According to r²SCAN, CsFe(CN)₃ (No. 225) has a r2SCAN gap without SOC of 2.81 eV. According to r²SCAN, MgZrO₃ (magnesium zirconate) (No. 148) has a r2SCAN gap without SOC of 5.10 eV. At the r²SCAN level, Ag7NbS6 (P1) shows a r2SCAN gap without SOC of 1.15 eV. According to r²SCAN, CsRbGeF₆ (No. 149) has a r2SCAN gap without SOC of 6.75 eV. At the r²SCAN level, α-Ba₂ZrF₈ shows a r2SCAN gap without SOC of 6.91 eV. According to r²SCAN, Rb₂USe₂S₂ (No. 71) has a r2SCAN gap without SOC of 0.53 eV. At the r²SCAN level, Ag₂GeS₃ (No. 9) shows a r2SCAN gap without SOC of 0.88 eV. In the lab, Ag2GeS3 (Cmc21) shows a band gap of 1.98 eV (optical absorption edge). At the r²SCAN level, Zr₂I₃Cl₃ (No. 38) shows a r2SCAN gap without SOC of 0.30 eV. According to r²SCAN, C₁₂H₉BrN₄O (No. 2) has a r2SCAN gap without SOC of 2.34 eV. At the r²SCAN level, PbYInBr6 (P-31c) shows a r2SCAN gap without SOC of 3.34 eV. According to r²SCAN, Ba₆Zn₇F₂₆ (No. 12) has a r2SCAN gap without SOC of 5.30 eV. According to r²SCAN, Cu₃TaTe₂S₂ (No. 35) has a r2SCAN gap without SOC of 1.40 eV. According to r²SCAN, TlGaAl₂Cl₈ (No. 164) has a r2SCAN gap without SOC of 4.67 eV. According to r²SCAN, RuBi4Br2 (C2/m) has a r2SCAN gap without SOC of 0.58 eV. At the r²SCAN level, Sr2TiO4 (P21/c) shows a r2SCAN gap without SOC of 4.89 eV. When Sr2TiO4 (I4/mmm) is measured, the band gap is 3.25 eV (powder, photoelectrochemical photocurrent spectrum). At the r²SCAN level, beta-zirconium molybdate shows a r2SCAN gap without SOC of 3.32 eV. According to r²SCAN, GeTaF₇ (No. 4) has a r2SCAN gap without SOC of 4.77 eV. At the r²SCAN level, C₈H₅LiO₄ (No. 14) shows a r2SCAN gap without SOC of 3.50 eV. According to r²SCAN, Na₂Mo₄O₁₃ (No. 2) has a r2SCAN gap without SOC of 2.40 eV. According to r²SCAN, Cs₅TlBr₆ (No. 12) has a r2SCAN gap without SOC of 4.75 eV. According to r²SCAN, KTP-type potassium germanyl phosphate has a r2SCAN gap without SOC of 4.42 eV. According to r²SCAN, K3SbSe4 (R3c) has a r2SCAN gap without SOC of 1.78 eV. At the r²SCAN level, SrAl₂Si₂O₈ (strontium aluminosilicate) (No. 15) shows a r2SCAN gap without SOC of 5.42 eV. At the r²SCAN level, Na2BeSiO4 (P21/c) shows a r2SCAN gap without SOC of 5.46 eV. At the r²SCAN level, InCrO₄F (No. 12) shows a r2SCAN gap without SOC of 2.73 eV. According to r²SCAN, Li₂BaPH (No. 63) has a r2SCAN gap without SOC of 1.64 eV. At the r²SCAN level, YGe₂TaO₈ (No. 119) shows a r2SCAN gap without SOC of 4.15 eV. According to r²SCAN, LiZnF₃ (No. 161) has a r2SCAN gap without SOC of 5.23 eV. According to r²SCAN, Na₅At₄Cl (No. 139) has a r2SCAN gap without SOC of 3.35 eV. According to r²SCAN, Pb2Sb2O7 (Ima2) has a r2SCAN gap without SOC of 2.42 eV. At the r²SCAN level, AcOF (actinium oxyfluoride) (No. 166) shows a r2SCAN gap without SOC of 4.38 eV. At the r²SCAN level, C₁₁H₁₅N₃O₄S (No. 2) shows a r2SCAN gap without SOC of 2.40 eV.